Calculated properties

| Formula | Symmetry | System | Theory | Volume [Å³/atom] | lab value |
|---|---|---|---|---|---|
| hexagonal NbAu₂ | P6/mmm, no. 191 | - | DFT (r2SCAN) | 17.2 | volume = 16.89 Å³/atom (diffraction) |
| hexagonal YFI₂ | P6₃/mmc, no. 194 | +1.5% isotropic strain within the (112̄0) plane | r²SCAN+D3(BJ)-ATM | 29.0 | - |